| Compound | Symmetry | Case | experimental value | Theory | Remark | Result |
|---|---|---|---|---|---|---|
| orthorhombic TlGaGeTe3 | Cmcm | - | - | r²SCAN+rVV10 | - | Te 5s PDOS at EF (states/eV/Te atom) 0.00; Te 5p PDOS at EF (states/eV/Te atom) 0.016 |
| AlB2-type MgB2 | P6/mmm | dilute Al solute | - | r2SCAN meta-GGA | it replaces Mg | solution enthalpy at the solid solubility limit 0.14 eV; volume change of the host lattice -3.7 Å³ per solute atom |
| wolframite-type magnesium tungstate | - | - | volume 11.00 Å³/atom (diffraction) | HSE06+D3 | - | average volume per atom 10.7 Å3/atom |
| cubic Laves phase GdAl2 | - | - | bulk modulus 80 GPa | BEEF-vdW | - | bulk modulus 78 GPa |